Calculated properties

tetragonal CdSb2 (I4122, tetragonal) / DFT (PBEsol) (remark: without LO-TO splitting) / highest-frequency Γ mode without LO–TO splitting 172 cm^-1
ilmenite-type zinc metatitanate, (0001)-plane biaxial strain: +2.4% / DFT (PBEsol) (remark: without LO-TO splitting) / highest-frequency Γ mode without LO–TO splitting 658 cm^-1
tetragonal SnPdBaSi2 (I4mm, tetragonal), +4.5% shear, axes [001] and [110] / r2SCAN meta-GGA (remark: without LO-TO splitting) / highest-frequency Γ mode without LO–TO splitting 282 cm^-1
tetragonal ZnHg2CdTe4 (P-4m2, tetragonal), (110)-plane biaxial strain: +2% / DFT (PBEsol) (remark: without LO-TO splitting) / highest-frequency Γ mode without LO–TO splitting 171 cm^-1
alpha-niobium dioxide (I41/a, tetragonal) / DFT (PBEsol) (remark: without LO-TO splitting) / highest-frequency Γ mode without LO–TO splitting 747 cm^-1
tetragonal Sc2Cu2Ba3O5S2 (I4/mmm, tetragonal) / r2SCAN meta-GGA (remark: without LO-TO splitting) / highest-frequency Γ mode without LO–TO splitting 715 cm^-1
stillwellite-type PrGeBO5 (P31, trigonal) / r2SCAN meta-GGA (remark: without LO-TO splitting) / highest-frequency Γ mode without LO–TO splitting 1106 cm^-1
L12 Ni3Pt (Pm-3m, cubic), (001)-plane biaxial strain: +1% / DFT (PBEsol) (remark: without LO-TO splitting) / highest-frequency Γ mode without LO–TO splitting 263 cm^-1
hexagonal SrAg4CS (P-6m2, hexagonal) / MACE-MPA-0 (machine-learned potential) (remark: without LO-TO splitting) / highest-frequency Γ mode without LO–TO splitting 385 cm^-1
tetragonal In2AuCuTe4 (I-42m, tetragonal) / r²SCAN+rVV10 (remark: without LO-TO splitting) / highest-frequency Γ mode without LO–TO splitting 178 cm^-1
C8O4S2 (Pnnm) / r²SCAN+D4 (remark: without LO-TO splitting) / highest-frequency Γ mode without LO–TO splitting 1862 cm^-1
trigonal BaCo2P2O8 (P-3, trigonal) / r²SCAN+U (remark: has imaginary modes; without LO-TO splitting) / highest-frequency Γ mode without LO–TO splitting 1197 cm^-1
InAl5As3P3 (P3m1), -3% biaxial strain in the (0001) plane, other dimensions held / r2SCAN meta-GGA (remark: without LO-TO splitting) / highest-frequency Γ mode without LO–TO splitting 489 cm^-1
rock-salt ZnO (Fm-3m) / DFT-LDA (remark: without LO-TO splitting) / highest-frequency Γ mode without LO–TO splitting 245 cm^-1; vs observed: ZnO (P63mc): highest zone-centre phonon = 551.7 cm⁻¹ (single crystal, 10 K, inelastic neutron scattering)
rhombohedral BiTaNa2O6 (R3, rhombohedral), (10-10)-plane biaxial strain: -0.8% / r2SCAN meta-GGA (remark: without LO-TO splitting) / highest-frequency Γ mode without LO–TO splitting 837 cm^-1
rhombohedral Sr2SBr2 (R-3m, rhombohedral) / optB86b-vdW (remark: without LO-TO splitting) / highest-frequency Γ mode without LO–TO splitting 230 cm^-1
tetragonal AgPt5Se (P4/mmm, tetragonal) / DFT (PBEsol) (remark: without LO-TO splitting) / highest-frequency Γ mode without LO–TO splitting 199 cm^-1
Zn8SeTe7 (P3m1), -3% biaxial strain in the (10-10) plane, other dimensions held / HSE06 hybrid DFT (remark: without LO-TO splitting) / highest-frequency Γ mode without LO–TO splitting 241 cm^-1
tetragonal AlFeMn2 (P4/mmm, tetragonal) / HSE06 hybrid DFT (remark: doubtful: it relaxed to a cell whose proportions differ from the given one's by over 8%; without LO-TO splitting) / highest-frequency Γ mode without LO–TO splitting 299 cm^-1
monoclinic Ni2Ru2Ge3Si (Pm, monoclinic) / PET-OMat-S (machine-learned potential) (remark: without LO-TO splitting) / highest-frequency Γ mode without LO–TO splitting 371 cm^-1
tetragonal ScY2Ag (P4/mmm, tetragonal) / PET-MAD-S 1.6 (machine-learned potential) (remark: without LO-TO splitting) / highest-frequency Γ mode without LO–TO splitting 173 cm^-1
ScTiAl4 (F-43m), on the lattice of ScHfAl4 / HSE06 hybrid DFT (remark: without LO-TO splitting) / highest-frequency Γ mode without LO–TO splitting 490 cm^-1
CdSe (P42/mnm), +1.2% shear strain between [110] and [001] / WC (remark: without LO-TO splitting) / highest-frequency Γ mode without LO–TO splitting 206 cm^-1
LaInTe2 (Amm2) / r²SCAN+rVV10 (remark: without LO-TO splitting) / highest-frequency Γ mode without LO–TO splitting 164 cm^-1
trigonal WTiCaO6 (P-31c, trigonal) / r2SCAN meta-GGA (remark: has imaginary modes; without LO-TO splitting) / highest-frequency Γ mode without LO–TO splitting 804 cm^-1
tetragonal Mn3Sr4O8Cl2 (I4/mmm, tetragonal) / r²SCAN+U (remark: without LO-TO splitting) / highest-frequency Γ mode without LO–TO splitting 625 cm^-1
rhombohedral CuLuO2 (R-3m, rhombohedral) / DFT (PBEsol) (remark: without LO-TO splitting) / highest-frequency Γ mode without LO–TO splitting 684 cm^-1
trigonal ordered MgTe0.8S0.2 (P3m1, trigonal) / r²SCAN+rVV10 (remark: without LO-TO splitting) / highest-frequency Γ mode without LO–TO splitting 388 cm^-1
CaMg2ZnF8 (Cmmm) / r2SCAN meta-GGA (remark: without LO-TO splitting) / highest-frequency Γ mode without LO–TO splitting 507 cm^-1
cubic Ag6Mg2B (Fm-3m, cubic) / DFT-LDA (remark: without LO-TO splitting) / highest-frequency Γ mode without LO–TO splitting 534 cm^-1
monoclinic WMn2O5 (C2/c, monoclinic) / r²SCAN+U (remark: has imaginary modes; without LO-TO splitting) / highest-frequency Γ mode without LO–TO splitting 839 cm^-1
orthorhombic AlCo2Ti2 (Immm, orthorhombic) / HSE06 hybrid DFT (remark: without LO-TO splitting) / highest-frequency Γ mode without LO–TO splitting 399 cm^-1